Y2Pd3PtSi4 in P-4m2
functional: r2SCAN
field gradient Vzz (Y): 2.10 ×10²¹ V/m²
field gradient's asymmetry (Y): 0.24

InVO4 in Cmcm
functional: SCAN
bulk modulus: 89 GPa
expt.: bulk modulus = 69 GPa (powder, synchrotron X-ray diffraction in a diamond-anvil cell)

rhombohedral Ni7Mn2Y3 in R-3m
functional: r2SCAN
states at the Fermi level: 0.55 per eV per atom

ZnZrF6 in R-3
functional: r2SCAN + spin-orbit coupling
valence spin splitting: 0.00 meV
valence spin splitting coefficient α: 0.00 eV Å
conduction spin splitting: 0.00 meV
conduction spin splitting coefficient α: 0.00 eV Å

cubic FeTe2 (2 2 1) surface in Pa-3
functional: r2SCAN
surface energy: 0.45 J/m2

orthorhombic AlBa3O4F (0 1 1) surface in Pnma, outermost layer F, subsurface Ba, from the bulk band edges
functional: r2SCAN
surface electron affinity: -1.07 eV

orthorhombic AlGa5Sc2 in Pbam
functional: r2SCAN
resistivity times mean free path along worst axis: 12.2 ×10⁻¹⁶ Ω m²

orthorhombic CrGaSe3 in Pnma, T = 300 K
functional: r2SCAN
lattice thermal conductivity: 9.9 W/(m K)
isotopically pure lattice thermal conductivity: 10 W/(m K)
lattice thermal conductivity in 100 nm grains: 4.9 W/(m K)
lattice thermal diffusivity: 6.2 mm²/s
isochoric heat capacity: 1.61 MJ/(m³ K)
heat capacity weighted anharmonic linewidth percent of frequency: 0.66

Am3O4Br in Cmcm
functional: r2SCAN
other spins edge below the valence band top: 2.61 eV
other spins edge above the conduction band bottom: 1.69 eV

VNiGa2 in P4/mmm
functional: PET-OMat-S (machine-learned potential)
remark: without LO-TO splitting
highest zone-center phonon frequency: 259 cm-1

hexagonal Zn2Ir3Ba in P6/mmm
functional: r2SCAN
interband ε2 (3 eV): 6.6
interband ε2 (5 eV): 5.2

orthorhombic CuSrO2, biaxially strained by -3% in the (010) plane
functional: PET-OMAD-S (machine-learned potential)
energy relative to the unstrained cell: 13.26 meV/atom
mean in-plane stress, positive in tension: -5.360 GPa

trigonal Al3InP3As in P3m1
functional: r2SCAN+D3(BJ)
volume: 22.1 Å³/atom

orthorhombic PaCuCsSe3 in Cmcm
functional: r2SCAN+rVV10
sizes of spin moments (with spin-orbit coupling, Pa): 0.89 μB

monoclinic RuZrLi4O6 in C2
functional: r2SCAN shifted to the HSE06 gap
calculated onset above band gap: 0.17 eV
onset of direct absorption at 10 per μm: 2.29 eV
direct absorption at 589 nm: 3.6 per μm
efficiency of an ideal solar cell 0.5 μm thick by direct absorption: 16.9 %

tetragonal NiUAs2 in P4/nmm
functional: r2SCAN
mean Bader basin volume (U): 19.9 Å³
mean Bader basin volume (Ni): 11.9 Å³
mean Bader basin volume (As): 20.6 Å³

triclinic C18H12AuS12 in P-1
functional: r2SCAN+rVV10
elastic constant (C11): 32.9 GPa
elastic constant (C12): 4.5 GPa
elastic constant (C13): 11.2 GPa
elastic constant (C22): 29.6 GPa
elastic constant (C23): 14.1 GPa
elastic constant (C33): 82.0 GPa

cubic InNiIrMg in F-43m
functional: r2SCAN
density of states within about 0.2 eV of the Fermi level: 0.462 states/eV per atom
mean Fermi velocity: 5.147 10⁵ m/s
shear modulus (Hill average): 36.64 GPa
Young's modulus (Hill average): 101.8 GPa
elastic constant C11: 161.2 GPa
elastic constant C12: 147.8 GPa

tetragonal Ni15FeV4 in P4/mmm
functional: r2SCAN
electrons per atom (filled shells, V 3d): 3.9
band centre from the Fermi level (filled shells, V 3d): -2.80 eV
electrons per atom (filled shells, Fe 3d): 6.5
band centre from the Fermi level (filled shells, Fe 3d): -4.04 eV
electrons per atom (filled shells, Ni 3d): 8.8
band centre from the Fermi level (filled shells, Ni 3d): -2.50 eV

TiNiPdZn in I-4m2
functional: r2SCAN
shear modulus: 57.1 GPa
Young's modulus: 155 GPa
Poisson ratio: 0.35
density: 8.61 g/cm³
hydrostatic bulk modulus: 174 GPa
universal anisotropy index: 4.3

orthorhombic BeRb2F4 in Pnma, p-type carriers
functional: r2SCAN + spin-orbit coupling
remark: The holes are so heavy that they may hop rather than move in bands, which the calculation assumes
Seebeck coefficient at 300 K (doping 1e+18 per cm³): 818 μV/K
Seebeck coefficient at 300 K (doping 1e+19 per cm³): 620 μV/K
Seebeck coefficient at 300 K (doping 1e+20 per cm³): 421 μV/K
Seebeck coefficient at 300 K (doping 1e+21 per cm³): 223 μV/K

cubic Sc2ZnS4 in Fd-3m, T = 600 K
functional: r2SCAN
frequency below which heat is carried (50%): 43 cm-1
frequency below which heat is carried (90%): 135 cm-1

rhombohedral Cd4RbP2As in R-3m, biaxially strained by +1% in the (0001) plane
functional: r2SCAN
lowest optical phonon at the zone centre (negative if imaginary): 36.14 cm⁻¹

C17H12ClNO2 in P-1
functional: r2SCAN+rVV10
formation energy: -0.13 eV/atom